First-principles data

We ran hybrid DFT (HSE06) on Ga2Ge2O7 (C2/c, no. 15) and found that its theoretical band gap is 4.79 eV.
We ran DFT (r2SCAN) on BaCo2P4 (I4/mmm, no. 139) and found that its theoretical band gap is 0.00 eV.
We ran r2SCAN+rVV10 on Te4TiZr (P2/m, no. 10) and found that its theoretical band gap is 0.00 eV.
We ran hybrid DFT (HSE06) on Zn3Ag (P-6m2) (on the lattice of Au3Ag) and found that its theoretical band gap is 0.00 eV. In the lab, unstrained Ag0.25Zn0.75 (alloy, P63/mmc) shows a band gap of 0 eV (a metal, no gap).
When SiMnSe4 (C2/m) (-0.5% biaxial strain in the (100) plane) is calculated with optB86b-vdW, the theoretical band gap is 0.00 eV.
When RbPbVCl6 (P312) is calculated with hybrid DFT (HSE06), the theoretical band gap is 2.52 eV.
When MoSe2 (R-3m) (on the lattice of SnSe2) is calculated with rev-vdW-DF2, the theoretical band gap is 0.00 eV. In the lab, unstrained MoSe2 (P63/mmc) shows a band gap of 1.2 eV (single crystal, optical absorption).
We ran HSEsol on GePtZr (Pnma, no. 62) and found that its theoretical band gap is 0.00 eV.
When cubic magnesium peroxide (ε_[001] = +1.5%, uniaxial) is calculated with DFT (PBEsol), the theoretical band gap is 3.89 eV. As measured, MgO2 (Pa-3) has an optical gap of 4.41 eV (nanostructure, UV-Vis absorption).
We ran hybrid DFT (HSE06) on Cs2La2SSe3 (P3m1, no. 156) ((0001) in-plane biaxial strain of +0.75%) and found that its theoretical band gap is 3.06 eV.
We ran DFT (r2SCAN) on Sn5As4Se (C2/m) and found that its theoretical band gap is 0.00 eV.
When Al2Be3GeSe4 (C2, no. 5) is calculated with r2SCAN+rVV10, the theoretical band gap is 1.77 eV.